Computed values

| Crystal | Space group | System | Functional | Result | measured |
|---|---|---|---|---|---|
| BiSc₅Te₄ | Immm | - | r2SCAN+rVV10 | G-modulus 35.2 GPa; elastic modulus 90.1 GPa; Poisson's ratio (μ) 0.28; density 6.16 g cm⁻³; modulus of hydrostatic compression 68.9 GPa; universal elastic anisotropy (AU) 2.3 | - |
| Pb₂O₃ | P2₁/c | - | r2SCAN meta-GGA | bulk modulus B0 78 GPa | - |
| BaMnPoO₆ | P312 | - | r2SCAN shifted to the HSE06 gap | refractive index in the long-wavelength limit 2.11; ε∞ 4.44; real part of the complex refractive index at 589 nm 2.20; long-wavelength Δn 0.170; birefringence at 589 nm 0.214; Abbe number (νd) 14 | - |
| CaSiN₂ | P2₁2₁2₁ | temperature: 300 | Boltzmann equation in PET-MAD, on a structure that the potential relaxed and DFT didn't | mean lattice thermal conductivity κL at 300 K (BTE, machine learning potential) 7.10 W/m·K; phonon thermal conductivity in the direction of highest conductivity at 300 K from Boltzmann transport calculations with an ML potential 8.09 W/m·K; smallest eigenvalue of κ_lat (ML potential, phonon BTE, T = 300 K) 6.30 W/m·K; ratio of maximum to minimum directional lattice thermal conductivity at 300 K from the Boltzmann transport equation with a machine learning interatomic potential 1.29; Tr(κL)/3 of the isotope-pure crystal at 300 K from the phonon Boltzmann equation with an ML interatomic potential 7.15 W/m·K; mean ratio of phonon linewidth to phonon frequency at 300 K from the Boltzmann equation with MLIP force constants 1.52 % | - |
| Rb₂FeI₄ | P2₁ | - | r2SCAN+U+rVV10 | second-order elastic constant C11 17.2 GPa; second-order elastic constant C12 5.7 GPa; second-order elastic constant C13 9.3 GPa; second-order elastic constant C22 16.2 GPa; second-order elastic constant C23 8.3 GPa; second-order elastic constant C33 21.1 GPa | - |
| K₅CaTaP₄ | Cc | - | r2SCAN+rVV10 | electron effective mass at 2° from the c axis 2.0 m0; electron effective mass along [010] 5.7 m0; conduction-band effective mass 2° off the bc-plane normal 14 m0 | - |
| Sm2MnTiO6 | P21/c | at 600 K | r2SCAN+U | κL along a in a single 100 nm grain 1.9 W/m·K; phonon thermal conductivity in the b direction inside one 100 nm grain 1.8 W/m·K; lattice thermal conductivity along the c axis within a single 100 nm grain 1.8 W/m·K | - |
| BaTeSe3 | Pnma | - | r2SCAN+rVV10 | calculated band gap 1.46 eV | - |
| Sr2(Se2O5)(SeO3) | P-1 | - | r2SCAN meta-GGA | energy offset between the first and second valence bands 0.01 eV | - |
| Ta₂Cr₃Cu | P6₃/mmc | - | r2SCAN meta-GGA | PDOS(EF) of tantalum 5d orbitals per eV per atom of Ta 0.86; PDOS(EF) of chromium 3d orbitals per eV per atom of Cr 0.95; PDOS(EF) of copper 3d orbitals per eV per atom of Cu 0.29 | - |
| Ta₂Nb₃W | R-3m | - | DFT-LDA | calculated band gap 0.00 eV | - |
| brookite (TiO₂) | - | oxygen interstitial (Oᵢ) | DD-RSH-CAM | trap level Et − Ev (3+/2+) 1.10 eV; trap depth Ec − Et (3+/2+) 3.58 eV; trap level Et − Ev (2+/0) 1.72 eV; trap depth Ec − Et (2+/0) 2.96 eV; trap level Et − Ev (0/2-) 3.35 eV; trap depth Ec − Et (0/2-) 1.34 eV | - |
| double perovskite Sr₂YNbO₆ | - | - | r2SCAN meta-GGA | second-order elastic constant C44 81.0 GPa; second-order elastic constant C55 72.8 GPa; second-order elastic constant C66 85.6 GPa; second-order elastic constant C15 -1.3 GPa; second-order elastic constant C25 6.6 GPa; second-order elastic constant C35 -7.8 GPa | - |
| TiTaIn₂ | P4/mmm | - | MACE-MPA-0 (machine-learned potential) | bulk modulus B0 127 GPa | - |
| Au2In2Sb | P-3m1 | - | HSE06 hybrid DFT | formation energy -0.10 eV atom⁻¹ | - |
| ThNCl | P4/nmm | - | r2SCAN meta-GGA | Th–N nearest-neighbor distance 2.35 angstrom; Th–Cl nearest-neighbor distance 3.21 angstrom | - |
| Ga₂S₃ | I4₁md | - | HSE06 hybrid DFT | calculated band gap 3.75 eV | Ga2S3 (monoclinic, Cc): band gap 3.05 eV (single crystal, 300 K, thermoreflectance) |
| Ag₃I₂Cl | P3m1 | - | r2SCAN+rVV10 | energy above hull (E_hull) 59 meV atom⁻¹; cohesive energy of the solid 2.63 eV atom⁻¹; density 5.38 g cm⁻³; E_form (SOC) -0.333 eV atom⁻¹ | - |
| ZrTiGe | P4/nmm | - | r2SCAN meta-GGA | electronic density of states near the Fermi level (within about 0.4 eV) 0.771 states/eV per atom | - |
| YMo₅ | P2₁/m | - | r2SCAN meta-GGA | V/N 18.1 Å³ per atom | - |
| MnSbSe₄ | P2/m | - | r2SCAN+rVV10 | volume dependence of the magnetic moment, ∂ln m/∂ln V 0.19; modulus of hydrostatic compression 28.6 GPa | - |
| In₅PSb₄ | R3m | -3% biaxial strain in the (0001) plane | HSE06 hybrid DFT | electronic density of states near the Fermi level (within about 0.2 eV) 0.027 states/eV per atom; ΔE vs. the undeformed cell 19.54 meV atom⁻¹; mean in-plane stress (negative in compression) -3.272 GPa | - |
| Zn2TeSe | P3m1 | neutral Te vacancy, Te-rich | r2SCAN+rVV10 | change in total magnetic moment 0.0 Bohr magnetons | - |
| Zr₃TiGe₄O₁₂ | Pm | - | r2SCANh | static k value 17.3 | - |
| Sc₂Pd₃Ag₄ | C2/m | - | r2SCAN meta-GGA | average Bader volume of Sc 10.6 Å³; average Bader volume of Pd 19.4 Å³; average Bader volume of Ag 18.2 Å³ | - |
| Ag₆PdF₈ | P-31m | - | r2SCAN meta-GGA | energy separation to the next valence band of the same spin 0.00 eV | - |
| BiSc3(BO3)4 | R32 | holes | HSE06+SOC | max. power factor/τ (T = 300 K) 9.0 ×10¹⁰ W/(m K² s); max. power factor/τ (T = 600 K) 16 ×10¹⁰ W/(m K² s); max. power factor/τ (T = 900 K) 18 ×10¹⁰ W/(m K² s) | - |
| Ca₅Zn₃ | P4/mmm | - | r2SCAN meta-GGA | formation energy -0.19 eV atom⁻¹ | - |
| AgAu₅In₄Sb₄ | P-1 | at 1.5 GPa | DFT-LDA | electronic density of states near the Fermi level (within about 0.4 eV) 0.373 states/eV per atom | - |
| CaEu₂Al₂Ge₄ | C2/m | - | r2SCAN meta-GGA | net spin moment 1.56 Bohr magnetons per atom | - |
| PtSi2O6 | P-1 | - | r2SCAN meta-GGA | formation energy -2.18 eV atom⁻¹ | - |
| MgNiPtO4 | Imma | - | r2SCAN+U | Pugh ratio (K/G) 2.95; speed of sound (longitudinal) 5.77 km s⁻¹; transverse sound velocity 2.79 km s⁻¹; mean acoustic wave velocity 3.14 km s⁻¹; ΘD 419 K; κL,min 1.3 W/m·K | - |